First-principles data

Within r2SCAN+rVV10, SbTe2Ti2 in R-3m is found to have an incompressibility of 41 GPa.
NbPt12Ga3 intermetallic in P4/mmm was studied in DFT (r2SCAN), where its incompressibility equals 241 GPa.
In2CrF6 in P-1 was studied in r2SCAN+U, where its incompressibility equals 50 GPa.
Within DFT (r2SCAN), potassium lithium zinc sulfide (KLiZnS2) in I-4m2 is found to have an incompressibility of 34 GPa.
Y2InN in Cmcm was studied in DFT (r2SCAN), where its incompressibility equals 92 GPa.
Within MACE-MPA-0 (machine-learned potential), PdCuSn2 intermetallic in P-3m1 is found to have an incompressibility of 81 GPa.
titanium aluminum tin carbide (Ti4AlSnC2) in P-6m2 was studied in DFT (r2SCAN), where its incompressibility equals 147 GPa.
AgCu3Hf3In4Mg4Zr in R3m was studied in PET-OMAD-S (machine-learned potential), where its incompressibility equals 88 GPa.
Zr2Ti2Co intermetallic in C2/m was studied in DFT (r2SCAN), where its incompressibility equals 107 GPa.
GaO3Sb in Cc was studied in DFT (r2SCAN), where its incompressibility equals 42 GPa.
Zr3Ti in Pm-3m was studied in DFT (r2SCAN), where its incompressibility equals 86 GPa.
CoPtNi2 intermetallic in I4/mmm was studied in DFT (PBEsol), where its incompressibility equals 240 GPa.
GdPdBi in F-43m was studied in AM05, where its incompressibility equals 84 GPa.
Pd7Cu intermetallic in I4/mmm (with the lattice vectors of Ag7Cu) was studied in SevenNet-l3i5 (machine-learned potential), where its incompressibility equals 61 GPa.
Within DFT (r2SCAN), 6H perovskite Ba3NaO9Os2 is found to have an incompressibility of 92 GPa.
Within DFT (r2SCAN), strontium yttrium ruthenium silicide (SrYRu2Si2) in P4mm is found to have an incompressibility of 56 GPa.
Within r2SCAN+rVV10, indium aluminum antimonide (InAlSb2) in I-42d is found to have an incompressibility of 52 GPa.
Within revPBE+D3, Er in P63/mmc is found to have an incompressibility of 45 GPa. Measurements on Er (P63/mmc) find a bulk modulus of 41.1 GPa.
Within DFT (r2SCAN), post-perovskite CaO3Sn is found to have an incompressibility of 149 GPa. In the lab, CaO3Sn (Pnma) shows a bulk modulus of 166 GPa (powder, ultrasonic interferometry).
manganese chromium ruthenium oxide (MnCr2RuO8) in Cmmm was studied in r2SCAN+U, where its incompressibility equals 230 GPa.
calcium palladium silicide (Ca3Pd4Si4) in Immm was studied in DFT (r2SCAN), where its incompressibility equals 95 GPa.
Within PET-OMat-S (machine-learned potential), Cs4SeTe in R-3m is found to have an incompressibility of 11 GPa.
Within DFT (r2SCAN), Ti4V4Mo3 intermetallic in C2/m is found to have an incompressibility of 149 GPa.
Within DFT (r2SCAN), IrPS in Pca21 is found to have an incompressibility of 201 GPa.
Within DFT (r2SCAN), strontium gold germanide (SrAuGe) in P-6m2 is found to have an incompressibility of 58 GPa.